Computed values

CaBe2P2 (P-3m1)
functional: GGA-PBEsol
entropy at 298.15 K: 93.40 J/(mol K)

Ru (Im-3m)
functional: PBEsol+DMFT
electronic heat capacity coefficient γ: 6.569 mJ/(mol K²)
observed: Ru (P63/mmc): Sommerfeld coefficient = 2.95 mJ/(mol K²) (from 1.5 to 4 K, from the heat capacity)

Cd2Sn2Sb3P (C2)
functional: r2SCAN+rVV10
isochoric heat capacity (50 K): 87.2 J/(mol K)
isochoric heat capacity (100 K): 144.0 J/(mol K)
isochoric heat capacity (200 K): 180.8 J/(mol K)
isochoric heat capacity (298 K): 190.4 J/(mol K)
isochoric heat capacity (600 K): 197.6 J/(mol K)
isochoric heat capacity (1000 K): 198.4 J/(mol K)

a-Si0.78B0.22O0.887N0.669
functional: r2SCAN+rVV10
remark: a learned potential made the glass
vibrational entropy at 300 K: 1.36 k_B per atom
zero-point energy: 114 meV/atom

Ti2SnSe6 (P-31m), pressure: 0.5 GPa
functional: PBEsol+DMFT
electronic heat capacity coefficient γ: 4.896 mJ/(mol K²)

Mg16Al12F (Cm)
functional: r²SCAN
energy above hull: 86 meV/atom
cohesive energy: 2.59 eV/atom
states at Fermi level: 0.31 per eV per atom
unenhanced Sommerfeld coefficient: 21.2 mJ/(mol K²)
density: 2.12 g/cm³

PbTi(BO3)2 (R-3)
functional: r2SCAN+rVV10, harmonic, at constant volume
harmonic heat capacity at 298 K by r2SCAN: 162 J/(mol K)

Sr2Ga2Ge3 (Cmcm)
functional: r²SCAN
energy above hull: 132 meV/atom
cohesive energy: 3.41 eV/atom
states at Fermi level: 0.34 per eV per atom
unenhanced Sommerfeld coefficient: 5.53 mJ/(mol K²)
density: 5.31 g/cm³

NaTaN2 (R-3m)
functional: GGA-PBEsol
thermal expansion coefficient across the c axis at 300 K: 15.28 10⁻⁶/K
thermal expansion coefficient along the c axis at 300 K: 19.45 10⁻⁶/K
mean Grüneisen parameter at 300 K: 2.441
heat capacity at constant pressure at 300 K: 80.12 J/(mol K)
entropy at 298.15 K: 83.52 J/(mol K)

Nd2Cu(SO4)2(TeO3)2 (P-1)
functional: r²SCAN
isochoric heat capacity (50 K): 80 J/(mol K)
isochoric heat capacity (100 K): 183 J/(mol K)
isochoric heat capacity (200 K): 302 J/(mol K)
isochoric heat capacity (298 K): 372 J/(mol K)
isochoric heat capacity (600 K): 466 J/(mol K)
isochoric heat capacity (1000 K): 500 J/(mol K)

HfCo5 (F-43m)
functional: r²SCAN
energy above hull: 45 meV/atom
cohesive energy: 5.12 eV/atom
states at Fermi level: 0.97 per eV per atom
unenhanced Sommerfeld coefficient: 13.74 mJ/(mol K²)
density: 10.49 g/cm³
formation energy with spin-orbit coupling: -0.127 eV/atom

HfCoGe2 (P4/nmm)
functional: r2SCAN+DMFT at 600 K with a fixed double counting
magnetic ions' share of the states at the poorer edge of the gap by DMFT, taken as 0 if there is no gap or a wide band sets it: 0.00 %
electronic heat capacity coefficient by DMFT: 6.60 mJ/(mol K²)